Calculated properties

KEuVSe$_4$ (space group #11) by r2SCAN+rVV10 -> quadrupole coupling size (Eu) 160 MHz, highest NQR line (Eu) 44.4 MHz, field gradient Vzz (V) -1.99 ×10²¹ V/m², field gradient's asymmetry (V) 0.85, quadrupole coupling size (V) 2.50 MHz, highest NQR line (V) 0.494 MHz
LaCuZnAs$_2$ (space group #156) by r2SCAN meta-GGA -> quadrupole coupling size (Cu) 12.2 MHz, highest NQR line (Cu) 6.08 MHz, field gradient Vzz (Zn) -0.88 ×10²¹ V/m², field gradient's asymmetry (Zn) 0.00, quadrupole coupling size (Zn) 2.59 MHz, highest NQR line (Zn) 0.776 MHz
CrCo2Zn (space group P4/mmm) by r2SCAN meta-GGA -> quadrupole coupling size (Co) 24.9 MHz, highest NQR line (Co) 4.90 MHz, field gradient Vzz (Zn) -0.96 ×10²¹ V/m², field gradient's asymmetry (Zn) 0.14, quadrupole coupling size (Zn) 2.83 MHz, highest NQR line (Zn) 0.845 MHz
barium chromate(VI) (space group #14) by r2SCAN meta-GGA -> quadrupole coupling size (Cr) 5.48 MHz, highest NQR line (Cr) 3.01 MHz; vs observed: BaCrO4 (Pnma): quadrupole coupling = 4.9 MHz (for Cr, for ⁵³Cr, at room temperature, by nuclear magnetic resonance, on a powder)
Pt2CuAl (space group P4/mmm) by r2SCAN meta-GGA -> quadrupole coupling size (Al) 1.30 MHz, highest NQR line (Al) 0.391 MHz
KCrSn$_2$Cl$_8$ (space group #2) by r2SCAN+U+rVV10 -> quadrupole coupling size (Cr) 10.6 MHz, highest NQR line (Cr) 5.32 MHz, field gradient Vzz (Sn) -8.88 ×10²¹ V/m², field gradient's asymmetry (Sn) 0.25
CsBaCr3F12 (space group C2/c) by r2SCAN+U -> quadrupole coupling size (Ba) 61.1 MHz, highest NQR line (Ba) 30.9 MHz
La$_2$Co$_4$GaAl (space group #164) by r2SCAN meta-GGA -> quadrupole coupling size (Ga) 50.7 MHz, highest NQR line (Ga) 25.3 MHz, field gradient Vzz (Al) 4.48 ×10²¹ V/m², field gradient's asymmetry (Al) 0.00, quadrupole coupling size (Al) 15.9 MHz, highest NQR line (Al) 4.76 MHz
HfZr2Rh2PdAl3 (space group Amm2) by r2SCAN meta-GGA -> quadrupole coupling size (Pd) 123 MHz, highest NQR line (Pd) 36.8 MHz
MgCuGa$_2$ (space group #160) by r2SCAN meta-GGA -> quadrupole coupling size (Cu) 9.04 MHz, highest NQR line (Cu) 4.52 MHz
Rb$_2$LiNp$_2$S$_6$ (space group #12) by r2SCAN+rVV10 -> quadrupole coupling size (Li) 0.032 MHz, highest NQR line (Li) 0.016 MHz
C$_{24}$H$_{26}$N$_2$O$_{14}$Zn$_2$ (space group #2) by r2SCAN+rVV10 -> quadrupole coupling size (Zn) 7.11 MHz, highest NQR line (Zn) 1.95 MHz